First-principles data

compound & symmetry & system & method & remark & result & observed \\
\hline
Ti$_2$TaMn$_3$ & No. 123 & - & DFT-r2SCAN & - & Ti atomic magnetic moment μ(Ti) -0.55 μ_B; Ta atomic magnetic moment μ(Ta) -0.17 μ_B & - \\
a-HfAlLaON (29.2 at.% Hf, 5 at.% Al, 4.2 at.% La, 40.7 at.% O and 21 at.% N) & - & - & DFT-r2SCAN & a learned potential made the glass & low-frequency dielectric constant 21.129 & - \\
Cs$_2$AgSbCl$_6$ double perovskite & No. 225 & (111) surface plane, half a layer of Ag termination above CsCl$_3$, from the bulk band edges & r2SCAN+rVV10 & - & surface electron affinity 3.4 eV & - \\
Ba$_3$In$_2$Se$_6$ & No. 15 & - & r2SCAN+rVV10 & - & computed band gap 2.4 eV & - \\
RuAl$_2$ & No. 225 & - & HSE12s & - & computed band gap 0.0 eV & RuAl2 (Fddd): band gap 0.3 eV (polycrystal, 95% dense, Arrhenius fit of resistivity above 500 K) \\
AuAl & P213 & - & PET-OMAD-S (machine-learned potential) & doubtful: the cell is unstable against strain in DFT & elastic constant C$_{11}$ 66.90 GPa; elastic constant C$_{12}$ 120.8 GPa; elastic constant C$_{44}$ -5.06 GPa & - \\
Sr$_2$InAlO$_5$ & No. 36 & - & DFT-HSE06 & - & ion-clamped dielectric constant 3.41; refractive index n 1.85; linear birefringence 0.064; reflectance R (hν < E$_g$) 0.088; electronic dipole polarizability 13.2 Å³ per formula unit & - \\
Ca$_2$Au$_2$InAl$_3$ & No. 8 & - & DFT-r2SCAN & - & L* 78; a* (CIELAB colour) 2; b* (CIELAB color) -4; C* 5 & - \\
V$_8$WMo$_4$ & No. 8 & - & DFT-r2SCAN & - & ω$_p$ 3.43 eV; root-mean-square Fermi velocity 2.64 ×10⁵ m/s; interconnect figure of merit ρλ 12.6 ×10⁻¹⁶ Ω m²; smallest principal plasma frequency 2.67 eV; maximum Drude plasma frequency 4.48 eV; resistivity scaling figure of merit ρλ for the best axis 8.08 ×10⁻¹⁶ Ω m² & - \\
Hf$_2$TiPd$_4$As$_4$ & No. 6 & - & HSE06 + SOC & - & S (undoped, τ ∝ 1/DOS, 300 K) 13 μV K⁻¹; S (undoped, τ ∝ 1/DOS, 600 K) 14 μV K⁻¹; S (undoped, τ ∝ 1/DOS, 900 K) 14 μV K⁻¹ & - \\
Pd$_4$Au$_5$Ga & No. 12 & - & DFT-r2SCAN & - & Im ε$_{inter}$ at ħω = 3 eV 9.6; Im ε$_{inter}$ at ħω = 5 eV 5.5 & - \\
GeBi$_2$Te$_4$ & No. 166 & substitutional Ti on the Bi site, 1-in-8 replacement & DFT (LDA) & doubtful: it includes the strain energy of another functional's geometry & substitution energy -0.4 eV & - \\